formula & symmetry & case & functional & remark & result & experiment \\
\hline
BaO4SiSr & Pnma & - & PBEsol ΔSCF, scaled to measurement & - & estimated E_abs (Ce³⁺, lowest 4f→5d) 3.48 eV & - \\
Y3IrZn3 & C2/m & - & r2SCAN & - & Y 4d contribution to N(EF) in states per eV per Y atom 1.14; Ir 5d contribution to N(EF) in states per eV per Ir atom 0.27; Zn 3d contribution to N(EF) in states per eV per Zn atom 0.013 & - \\
rock-salt cesium hydride & - & - & r²SCAN+rVV10 & - & highest phonon frequency ω_max 727 cm-1; frequency of the highest longitudinal optical (LO) mode at the Γ point 726 cm-1; average phonon frequency ⟨ω⟩ 295 cm-1; Debye temperature from the first moment of the phonon density of states 567 K; largest phonon band gap 374 cm-1; zero-point energy (ZPE) 54.9 meV/atom & - \\
ilmenite-type MnGeO3 & R-3 & - & r²SCAN+U & - & calculated density 5.57 g cm⁻³; ΔE vs. competing phases -11 meV/atom & MnGeO3 (orthopyroxene, Pbca): density 4.777 g/cm³ (calculated from lattice constants, X-ray diffraction) \\
CaO6SrTi2 & Cmcm & - & r2SCAN & - & dNN(Ti–O) 1.95 Å; dNN(Ca–O) 2.41 Å; dNN(Sr–O) 2.59 Å & - \\
BiCu2K4Sb & Amm2 & Si(Sb) defect, 1 out of 4 & DD-RSH-CAM & doubtful & calculated largest eigenvalue gap in the neighborhood of the Fermi level 0.764 eV; calculated occupied-unoccupied gap 0.764 eV & - \\
amorphous Zn72In23W5 oxide & - & - & r2SCAN & a learned potential made the glass & total dielectric constant (electronic + ionic) 14.668 & - \\
AlCrGe11Ru11(11-21) & P3 & - & r2SCAN & - & specific surface energy 1.87 J m-2 & - \\
trinickel phosphide & P42/n & - & r2SCAN & - & second-order elastic constant C11 271 GPa; second-order elastic constant C12 200 GPa; second-order elastic constant C13 186 GPa; second-order elastic constant C33 294 GPa; second-order elastic constant C44 71.9 GPa; second-order elastic constant C66 76.0 GPa & - \\
gallium tantalate & I41md & CB electrons & r²SCAN + spin-orbit coupling & - & S (300 K, doping 1e+18 cm⁻³) -505 μV K⁻¹; S (300 K, doping 1e+19 cm⁻³) -309 μV K⁻¹; S (300 K, doping 1e+20 cm⁻³) -131 μV K⁻¹; S (300 K, doping 1e+21 cm⁻³) -34 μV K⁻¹ & - \\
Ni4In7Sn & P-43m & - & PBEsol & - & heat of formation -0.17 eV per atom & - \\
Ba3MnHf2O9 & P-3m1 & at 300 K & r²SCAN+U & - & phonon thermal conductivity in the a direction inside one 100 nm grain 5.0 W/m-K; intragranular κ_lat along the b axis (grain size 100 nm) 5.0 W/m-K; phonon thermal conductivity in the c direction inside one 100 nm grain 4.8 W/m-K & - \\
F2H2HgO(0 0 1) & P21 & - & HSE06, as a correction to r²SCAN+rVV10 & - & surface HSE06 ionisation potential (IP) 7.81 eV; HSE06 electron affinity of the most stable surface 4.35 eV & - \\
CaZnSiO4·H2O & Cc & - & r2SCAN & - & position of the strongest Raman peak 2987 cm-1; percentage share of the strongest Raman line in the spectrum's area 14; Raman efficiency of the strongest peak 23 ×10⁻⁹ per cm per sr; summed Raman efficiency ΣS_i (all peaks) 170 ×10⁻⁹ per cm per sr; average electronic permittivity εel 2.86 & - \\
Al4Ca & I4/mmm & neutral V(Al) defect, in the aluminum-rich limit, 4e position at fractional coordinates 0, 0, 0.39 & r2SCAN & - & formation energy E_f 0.59 eV & - \\
Ca2Cu11Ge4Zn & I4/mmm & - & PET-OMat-S (machine-learned potential) & - & Voigt–Reuss–Hill shear modulus 36.46 GPa; VRH-averaged elastic modulus E 96.68 GPa; frequency of the highest optical mode at Γ in the computed cell 268.7 cm-1; mixing energy relative to CaCu6Ge2 and CaZn6Ge2 in the P4/mmm structure -22.26 meV/atom; VRH Poisson's ratio 0.326 & - \\